Computed values

Formula	Space group	System	Functional	Result	observed
Ti$_{5}$Ir$_{4}$Cu	P4/mmm, no. 123	-	DFT-r2SCAN	distance to the convex hull 88 meV atom⁻¹; cohesive energy 6.30 eV per atom; Fermi-level density of states 0.99 per eV per atom; unenhanced Sommerfeld coefficient γ 23.2 mJ/(mol K²); density 12.04 g/cm^3; ΔH$_{f}$ (incl. SOC) -0.717 eV per atom	-
W3Si4	I4/mmm	-	r²SCAN, harmonic	upper-to-lower edge frequency ratio of the lowest phonon band gap (r2SCAN, 1 if no gap) 1.23; r2SCAN zero-point vibrational energy 49.0 meV atom⁻¹; vibrational entropy S$_{vib}$ at 298 K (r2SCAN) 160.3 J/(mol K)	-
BaFe$_{2}$Al$_{3}$	Cmcm, no. 63	-	DFT-r2SCAN	distance to the convex hull 71 meV atom⁻¹; cohesive energy 3.88 eV per atom; Fermi-level density of states 0.57 per eV per atom; unenhanced Sommerfeld coefficient γ 7.98 mJ/(mol K²); density 4.68 g/cm^3	-
trippkeite (copper(II) metaarsenite) (CuAs2O4)	-	-	DFT-r2SCAN	static bulk modulus 30 GPa; Cp at 300 K 137.2 J/(mol K); gravimetric heat capacity (T = 300 K) 0.495 J/g·K	-
Hf$_{5}$NbMn$_{6}$	Immm, no. 71	-	DFT-r2SCAN	distance to the convex hull 123 meV atom⁻¹; cohesive energy 4.82 eV per atom; Fermi-level density of states 0.85 per eV per atom; unenhanced Sommerfeld coefficient γ 23.9 mJ/(mol K²); density 10.26 g/cm^3; ΔH$_{f}$ (incl. SOC) -0.027 eV per atom	-
TiRhSi	Pnma, no. 62	-	DFT-r2SCAN	molar heat capacity at constant volume at 50 K 11.7 J/(mol K); molar heat capacity at constant volume at 100 K 34.8 J/(mol K); molar heat capacity at constant volume at 200 K 58.2 J/(mol K); molar heat capacity at constant volume at 298 K 66.3 J/(mol K); molar heat capacity at constant volume at 600 K 72.6 J/(mol K); molar heat capacity at constant volume at 1000 K 74.1 J/(mol K)	-
Sc$_{3}$BiP$_{2}$	P6$_{3}$/mmc, no. 194	-	DFT-r2SCAN	distance to the convex hull 6 meV atom⁻¹; cohesive energy 4.93 eV per atom; Fermi-level density of states 0.38 per eV per atom; unenhanced Sommerfeld coefficient γ 5.34 mJ/(mol K²); density 5.30 g/cm^3; ΔH$_{f}$ (incl. SOC) -1.403 eV per atom	-
Sc$_{5}$CoPt$_{2}$In$_{2}$	P4/mbm, no. 127	-	DFT-r2SCAN	distance to the convex hull 127 meV atom⁻¹; cohesive energy 4.83 eV per atom; Fermi-level density of states 0.58 per eV per atom; unenhanced Sommerfeld coefficient γ 13.7 mJ/(mol K²); density 7.44 g/cm^3; ΔH$_{f}$ (incl. SOC) -0.716 eV per atom	-
RuAl$_{2}$	Cmcm, no. 63	-	DFT-r2SCAN	lowest zone-center optical phonon frequency (negative if imaginary) 124.0 cm-1; average linear CTE at 300 K 8.753 ppm/°C; Gruneisen gamma at 300 K 1.802; molar heat capacity at constant pressure and 300 K 66.45 J/(mol K); 298.15 K entropy 69.21 J/(mol K)	RuAl2 (orthorhombic TiSi2 type, Fddd): heat capacity 62.01 J/(mol K) (ceramic, 300 K, laser flash)
IrGe	Pnma, no. 62	-	DFT-r2SCAN	vibrational contribution to the entropy at 50 K 8.6 J/(mol K); vibrational contribution to the entropy at 100 K 25.8 J/(mol K); vibrational contribution to the entropy at 200 K 53.2 J/(mol K); vibrational contribution to the entropy at 298 K 71.4 J/(mol K); vibrational contribution to the entropy at 600 K 105.4 J/(mol K); vibrational contribution to the entropy at 1000 K 130.6 J/(mol K)	-
erbium aluminum garnet (ErAG) (Er3Al5O12)	-	-	DFT-r2SCAN	vibrational contribution to the entropy at 50 K 14 J/(mol K); vibrational contribution to the entropy at 100 K 60 J/(mol K); vibrational contribution to the entropy at 200 K 182 J/(mol K); vibrational contribution to the entropy at 298 K 304 J/(mol K); vibrational contribution to the entropy at 600 K 586 J/(mol K); vibrational contribution to the entropy at 1000 K 824 J/(mol K)	-
V$_{6}$CrAl	Pm$\bar{3}$, no. 200	-	DFT-r2SCAN	distance to the convex hull 64 meV atom⁻¹; cohesive energy 4.46 eV per atom; Fermi-level density of states 0.83 per eV per atom; unenhanced Sommerfeld coefficient γ 15.68 mJ/(mol K²); density 5.98 g/cm^3	-
Mg$_{3}$RhGa$_{2}$	Immm, no. 71	+2% uniaxial strain along [100]	PBEsol+DMFT	γ 6.576 mJ/(mol K²)	-
Zr$_{3}$SiO$_{8}$	I$\bar{4}$2m, no. 121	-	DFT-r2SCAN	vibrational contribution to the entropy at 50 K 8 J/(mol K); vibrational contribution to the entropy at 100 K 38 J/(mol K); vibrational contribution to the entropy at 200 K 116 J/(mol K); vibrational contribution to the entropy at 298 K 191 J/(mol K); vibrational contribution to the entropy at 600 K 361 J/(mol K); vibrational contribution to the entropy at 1000 K 505 J/(mol K)	-
FePd$_{6}$	C2/m, no. 12	-	DFT-r2SCAN	distance to the convex hull 10 meV atom⁻¹; cohesive energy 4.29 eV per atom; Fermi-level density of states 0.74 per eV per atom; unenhanced Sommerfeld coefficient γ 12.25 mJ/(mol K²); density 11.26 g/cm^3	-
LaPd$_{5}$Al$_{2}$	I4/mmm, no. 139	-	DFT-r2SCAN	distance to the convex hull 0.0 meV atom⁻¹; cohesive energy 4.85 eV per atom; Fermi-level density of states 0.29 per eV per atom; unenhanced Sommerfeld coefficient γ 5.44 mJ/(mol K²); density 9.11 g/cm^3	-